Simulation summary

Y<sub>3</sub>Co<sub>2</sub>Zn<sub>9</sub> (space group Immm, no. 71); r²SCAN; atomic volume 17.0 Å³/atom
ZnInGaTe2S2 (space group P1); r²SCAN+rVV10; atomic volume 27.1 Å³/atom
InGa<sub>5</sub>N<sub>6</sub> (space group P3m1, no. 156); PET-OMat-S+D3(BJ) (machine-learned potential); atomic volume 12.2 Å³/atom
Ti<sub>4</sub>PtAg (space group P4/mmm, no. 123); GGA-PBEsol; atomic volume 16.2 Å³/atom
Ni2AgIn2 (space group P3m1); r²SCAN; atomic volume 16.9 Å³/atom
NbV3O10 (space group P-4m2); r²SCAN+rVV10; atomic volume 12.8 Å³/atom
RbCu<sub>9</sub>HgMnSb<sub>4</sub>S<sub>13</sub> (space group P1, no. 1); HSE; atomic volume 21.5 Å³/atom
diiron silicide (space group P-3m1, no. 164), uniaxially strained by +0.8% along [0001]; LDA; atomic volume 10.1 Å³/atom
KC<sub>3</sub>O<sub>5</sub>N<sub>4</sub>H (space group P-1, no. 2); r²SCAN; atomic volume 12.4 Å³/atom [experiment: volume 12.18 Å³/atom (173 K, diffraction)]
FePt<sub>9</sub>Sn<sub>2</sub> (space group P4/mmm, no. 123); r²SCAN; atomic volume 15.8 Å³/atom
Rb<sub>2</sub>BeO<sub>2</sub> (space group P2<sub>1</sub>/c, no. 14); r²SCAN; atomic volume 18.2 Å³/atom
Ba<sub>2</sub>Y<sub>2</sub>O<sub>5</sub> (space group Ima2, no. 46); r²SCAN+D3(BJ)-ATM; atomic volume 18.4 Å³/atom
GaNbO4 (space group I-4); optPBE-vdW; atomic volume 23.3 Å³/atom [experiment: GaNbO4 (C2): volume 12.59 Å³/atom (diffraction)]
Ag<sub>4</sub>Zn<sub>8</sub>Al (space group Pmm2, no. 25); r²SCAN; atomic volume 15.8 Å³/atom
GaInNAs (space group Pmn2<sub>1</sub>, no. 31), (001) biaxial strain, ε = -2%; optB88-vdW; atomic volume 19.0 Å³/atom
ordered Ga<sub>0.375</sub>Al<sub>0.625</sub> (space group Cmmm, no. 65); PET-OMAD-S (machine-learned potential); atomic volume 16.5 Å³/atom